LaPtGe2Sn (#107)
functional: PBEsol
volume: 22 Å³ per atom

RbMgTiBr6 (C2/c)
functional: r2SCAN+U+rVV10
volume: 33 Å³ per atom

AlIn2PAs2 (#156), external pressure of 3 GPa
functional: r2SCAN
volume: 25 Å³ per atom

dibarium nitride (#164)
functional: r2SCAN+rVV10
volume: 35 Å³ per atom
lab value: Ba2N (R-3m): volume 35.03 Å³/atom (293 K, diffraction)